Computed values

With GGA-PBEsol, we obtain for AgMo3 (P4/mmm, No. 123) a c33 of 244.6 GPa, a c44 of 102.2 GPa, an orientationally averaged unscreened plasma frequency of 5.026 eV, an intraband plasma energy for polarisation parallel to the basal plane of 5.596 eV, a c-axis unscreened plasma energy of 3.628 eV and a direction-averaged resistivity scaling figure of merit (ρ_0λ) of 8.515 10⁻¹⁶ Ω m².

With r²SCAN, we obtain for HfZrTi2N4 (I-4m2) a c33 of 562.1 GPa, a c44 of 145.4 GPa, a ν_H of 0.241, a longitudinal wave velocity of the polycrystalline aggregate of 7.882 km s⁻¹, a v_t (polycrystal) of 4.606 km s⁻¹ and an elastic-constant Debye temperature T_D of 688.8 K.

Calculations on InAlPAs (P3m1, No. 156) with GGA-PBEsol yield a c33 of 140.9 GPa, a c44 of 27.71 GPa, a ν_H of 0.288, an empirical Vickers hardness estimate of 5.175 GPa, a longitudinal wave velocity of the polycrystalline aggregate of 5.191 km s⁻¹ and a v_t (polycrystal) of 2.832 km s⁻¹.

Calculations on GeSiC2 (P-4m2, No. 115) with GGA-PBEsol yield a c33 of 351.3 GPa, a c44 of 213.3 GPa, a ν_H of 0.178, an empirical Vickers hardness estimate of 25.27 GPa, a longitudinal wave velocity of the polycrystalline aggregate of 9.562 km s⁻¹ and a v_t (polycrystal) of 5.984 km s⁻¹.

With GGA-PBEsol, we obtain for AlB2-type lutetium diboride (P6/mmm, No. 191) a c33 of 369.5 GPa, a c44 of 188.7 GPa, a ν_H of 0.128, a longitudinal wave velocity of the polycrystalline aggregate of 6.612 km s⁻¹, a v_t (polycrystal) of 4.319 km s⁻¹ and an elastic-constant Debye temperature T_D of 635.3 K.

Calculations on LaTe (lanthanum monotelluride) (P6_3/mmc, No. 194) with GGA-PBEsol yield a c33 of 100.3 GPa, a c44 of 50.00 GPa, a ν_H of 0.310, a longitudinal wave velocity of the polycrystalline aggregate of 3.736 km s⁻¹, a v_t (polycrystal) of 1.961 km s⁻¹ and an elastic-constant Debye temperature T_D of 203.0 K. In the lab, LaTe (NaCl type, Fm-3m) shows a Debye temperature of 175 K (calorimetric, from specific heat at helium temperatures).

With r²SCAN, we obtain for ZrVWC2 (R3m) a c33 of 462.5 GPa, a c44 of 128.2 GPa, an orientationally averaged unscreened plasma frequency of 4.235 eV, an intraband plasma energy for polarisation parallel to the basal plane of 4.225 eV, a c-axis unscreened plasma energy of 4.255 eV and a direction-averaged resistivity scaling figure of merit (ρ_0λ) of 15.84 10⁻¹⁶ Ω m².

Calculations on NiPtCu2 (I4/mmm, No. 139) with GGA-PBEsol yield a c33 of 258.5 GPa, a c44 of 93.80 GPa, an orientationally averaged unscreened plasma frequency of 5.901 eV, an intraband plasma energy for polarisation parallel to the basal plane of 6.216 eV, a c-axis unscreened plasma energy of 5.214 eV and a direction-averaged resistivity scaling figure of merit (ρ_0λ) of 6.822 10⁻¹⁶ Ω m².

Calculations on HfWNb2N4 (P-6m2, No. 187) with GGA-PBEsol yield a c33 of 611.2 GPa, a c44 of 154.8 GPa, a ν_H of 0.269, a longitudinal wave velocity of the polycrystalline aggregate of 6.959 km s⁻¹, a v_t (polycrystal) of 3.913 km s⁻¹ and an elastic-constant Debye temperature T_D of 591.5 K.

With GGA-PBEsol, we obtain for ScInAlN3 (P3m1, No. 156) (under uniaxial strain of +1% in the [0001] direction) a c33 of 435.7 GPa, a c44 of 104.9 GPa, a strain energy per atom of 1.262 meV/atom, a uniaxial stress (tension positive) of 4.018 GPa, a ν_H of 0.250 and a longitudinal wave velocity of the polycrystalline aggregate of 7.950 km s⁻¹.

With GGA-PBEsol, we obtain for ScNi2Si2 (I4/mmm, No. 139) a c33 of 252.0 GPa, a c44 of 80.26 GPa, a ν_H of 0.317, a longitudinal wave velocity of the polycrystalline aggregate of 6.729 km s⁻¹, a v_t (polycrystal) of 3.481 km s⁻¹ and an elastic-constant Debye temperature T_D of 486.4 K.

Calculations on BInN2 (I-42d, No. 122) with GGA-PBEsol yield a c33 of 247.6 GPa, a c44 of 173.4 GPa, a ν_H of 0.271, a longitudinal wave velocity of the polycrystalline aggregate of 7.675 km s⁻¹, a v_t (polycrystal) of 4.300 km s⁻¹ and an elastic-constant Debye temperature T_D of 671.4 K.

Calculations on cristobalite-type boron arsenate (I-4, No. 82) ((001)-plane biaxial strain: +1%) with GGA-PBEsol yield a c33 of 100.1 GPa, a c44 of 47.46 GPa, a strain energy per atom of 0.364 meV/atom, a half-trace of the in-plane stress tensor (compression negative) of 0.651 GPa, a ν_H of 0.182 and a longitudinal wave velocity of the polycrystalline aggregate of 5.447 km s⁻¹.

With DFT-LDA, we obtain for InAlN2 (R-3m) a c33 of 491.7 GPa, a c44 of 127.7 GPa, a ν_H of 0.241, a longitudinal wave velocity of the polycrystalline aggregate of 7.707 km s⁻¹, a v_t (polycrystal) of 4.504 km s⁻¹ and an elastic-constant Debye temperature T_D of 684.8 K.

Calculations on NaInSe2 (R-3m, No. 166) with GGA-PBEsol yield a c33 of 61.05 GPa, a c44 of 23.05 GPa, a ν_H of 0.249, a longitudinal wave velocity of the polycrystalline aggregate of 3.834 km s⁻¹, a v_t (polycrystal) of 2.215 km s⁻¹ and an elastic-constant Debye temperature T_D of 254.8 K.

Calculations on CoPtNiAl3 (P4mm, No. 99) with GGA-PBEsol yield a c33 of 226.0 GPa, a c44 of 116.0 GPa, an orientationally averaged unscreened plasma frequency of 5.119 eV, an intraband plasma energy for polarisation parallel to the basal plane of 5.039 eV, a c-axis unscreened plasma energy of 5.275 eV and a direction-averaged resistivity scaling figure of merit (ρ_0λ) of 12.12 10⁻¹⁶ Ω m².

Calculations on hexagonal zinc(II) sulfide (under uniaxial strain of +2.4% in the [0001] direction) with GGA-PBEsol yield a c33 of 146.5 GPa, a c44 of 28.13 GPa, a strain energy per atom of 3.826 meV/atom, a uniaxial stress (tension positive) of 3.031 GPa, a ν_H of 0.301 and a longitudinal wave velocity of the polycrystalline aggregate of 5.370 km s⁻¹. Experimentally, unstrained ZnS (F-43m) has a longitudinal speed of sound of 5.4 km/s (from the elastic moduli and density). Experimentally, unstrained ZnS (P63mc) has a C33 of 140 GPa (single crystal, ultrasonic), a C44 of 28.6 GPa and a Poisson's ratio of 0.31 (single crystal).

With r²SCAN, we obtain for TaMo3N4 (P-6m2, No. 187) a c33 of 765.4 GPa, a c44 of 249.7 GPa, a ν_H of 0.233, a longitudinal wave velocity of the polycrystalline aggregate of 7.973 km s⁻¹, a v_t (polycrystal) of 4.704 km s⁻¹ and an elastic-constant Debye temperature T_D of 715.7 K.

With r²SCAN, we obtain for Ta2WN3 (P-62m, No. 189) a c33 of 641.9 GPa, a c44 of 162.6 GPa, an orientationally averaged unscreened plasma frequency of 4.422 eV, an intraband plasma energy for polarisation parallel to the basal plane of 3.856 eV, a c-axis unscreened plasma energy of 5.378 eV and a direction-averaged resistivity scaling figure of merit (ρ_0λ) of 12.53 10⁻¹⁶ Ω m².

With GGA-PBEsol, we obtain for Y2InN3 (P-3m1, No. 164) (lattice fixed to that of Sc2InN3) a c33 of 481.9 GPa, a c44 of 166.4 GPa, a ν_H of 0.301, a longitudinal wave velocity of the polycrystalline aggregate of 8.220 km s⁻¹, a v_t (polycrystal) of 4.385 km s⁻¹ and an elastic-constant Debye temperature T_D of 644.1 K.

Calculations on B2AlP2Sb (P3m1) with DFT-LDA yield a c33 of 269.3 GPa, a c44 of 67.21 GPa, a ν_H of 0.218, an empirical Vickers hardness estimate of 11.76 GPa, a longitudinal wave velocity of the polycrystalline aggregate of 7.388 km s⁻¹ and a v_t (polycrystal) of 4.438 km s⁻¹.

Calculations on HfZr3N4 (P4/mmm, No. 123) with r²SCAN yield a c33 of 578.2 GPa, a c44 of 128.1 GPa, a ν_H of 0.251, a longitudinal wave velocity of the polycrystalline aggregate of 7.376 km s⁻¹, a v_t (polycrystal) of 4.255 km s⁻¹ and an elastic-constant Debye temperature T_D of 615.4 K.

With r²SCAN, we obtain for Ti3WAl2C2 (P3m1, No. 156) a c33 of 315.0 GPa, a c44 of 136.6 GPa, a ν_H of 0.191, a longitudinal wave velocity of the polycrystalline aggregate of 7.408 km s⁻¹, a v_t (polycrystal) of 4.580 km s⁻¹ and an elastic-constant Debye temperature T_D of 630.8 K.

Calculations on CaRu2As2 (I4/mmm, No. 139) with GGA-PBEsol yield a c33 of 148.7 GPa, a c44 of 45.91 GPa, a ν_H of 0.271, a longitudinal wave velocity of the polycrystalline aggregate of 5.189 km s⁻¹, a v_t (polycrystal) of 2.909 km s⁻¹ and an elastic-constant Debye temperature T_D of 369.7 K.